DFT results

With HSE06, we obtain for Al4 Hf1 Ir5 in P4/mmm (remark: doubtful: it includes the strain energy of another functional's geometry) a ΔHf of -1.17 eV/atom.

In the lab, C8 Rb1 (Fddd) shows a formation enthalpy of -11.6 kcal/mol (298 K). With optB88-vdW, we obtain for C8 Rb1 in Fddd a ΔHf of -0.05 eV/atom.

Calculations on Am1 C1 Cl1 N2 in P2_1/m with r2SCAN yield a ΔHf of -1.14 eV/atom.

Calculations on Ca3 Cl3 P1 in Pm-3m with RPA@r²SCAN yield a ΔHf of -2.28 eV/atom.

With PBEsol, we obtain for Hf1 O8 Sn3 in C222 a ΔHf of -2.12 eV/atom.

Calculations on ordered Mg0.4Zn0.6Se in I4/mmm with PBEsol yield a ΔHf of -0.74 eV/atom.

With PET-MAD-S 1.6+D3(BJ) (machine-learned potential), we obtain for B1 F1 S1 in R3m a ΔHf of -1.66 eV/atom.

With SCAN, we obtain for Mo1 P3 Ta1 W1 in Cm (remark: doubtful: it includes the strain energy of another functional's geometry) a ΔHf of -0.63 eV/atom.

With r²SCAN+rVV10, we obtain for SrGaGe in P63/mmc a ΔHf of -0.65 eV/atom.

With r²SCAN+rVV10, we obtain for Au2 P2 S6 in C2/m a ΔHf of -0.14 eV/atom.

Calculations on Pd6 Se1 in R-3m with r2SCAN yield a ΔHf of -0.03 eV/atom.

With PET-OMAD-S+D3(BJ) (machine-learned potential), we obtain for Cd1 K2 Te2 in Ibam a ΔHf of -0.81 eV/atom.

Calculations on Ba1 Ni3 Ta5 in Pbcm with r2SCAN yield a ΔHf of -0.16 eV/atom.

With r2SCAN, we obtain for Mo1 Ru1 Ta1 V1 in P4mm a ΔHf of -0.31 eV/atom.

Calculations on Cu1 Ni2 Pb1 in I4/mmm with PET-OMat-S (machine-learned potential) yield a ΔHf of 0.17 eV/atom.

With r²SCAN+rVV10, we obtain for ordered Sn0.5Ge0.5O2 in P2/c a ΔHf of -1.90 eV/atom.

Calculations on CaLuHf2N4 in P2/m with r2SCAN yield a ΔHf of -1.93 eV/atom.

Calculations on C1 Gd2 Ge1 O7 in P-1 with r2SCAN yield a ΔHf of -2.72 eV/atom.

Calculations on Ni1 Os2 W1 in P4/mmm with LDA (remark: doubtful: it includes the strain energy of another functional's geometry) yield a ΔHf of 0.02 eV/atom.

Calculations on Cl3 H1 Pu2 in C2/m with r²SCAN+U yield a ΔHf of -1.83 eV/atom.

Calculations on Co2 Ge1 Sc5 in I4/mcm with r2SCAN yield a ΔHf of -0.38 eV/atom.

With r2SCAN, we obtain for Fe1 P1 Zr1 in Pnma a ΔHf of -1.02 eV/atom.

With r2SCAN, we obtain for LaY3Ag4 in P4/mmm a ΔHf of -0.31 eV/atom.

Calculations on Cs1 H1 Sn1 in P2_1/m with vdW-DF-C09 yield a ΔHf of -0.39 eV/atom.

In experiments on F1 O1 Y1 (R-3m), the formation enthalpy is -1235 kJ/mol (powder, 298 K, oxide melt drop solution calorimetry). With r2SCAN, we obtain for F1 O1 Y1 in P2/c a ΔHf of -4.18 eV/atom.

With r2SCAN, we obtain for Al1 In2 La6 in P-62m a ΔHf of -0.40 eV/atom.

Calculations on Hg1 Mg2 O3 in I4/mmm with PBEsol yield a ΔHf of -1.78 eV/atom.

With r2SCAN, we obtain for Fe3 Hf1 Nb1 Rh1 in P6_3mc a ΔHf of -0.24 eV/atom.

With r2SCAN, we obtain for O12 P2 S1 Sn2 in Cc a ΔHf of -1.95 eV/atom.

Calculations on ordered PbHg2S0.5Se2.5 in P3m1 with r2SCAN yield a ΔHf of -0.29 eV/atom.

With r2SCAN, we obtain for MgFeSb in P4/nmm a ΔHf of -0.17 eV/atom.

Calculations on C1 Pb1 Th2 in R-3m with r2SCAN yield a ΔHf of -0.50 eV/atom.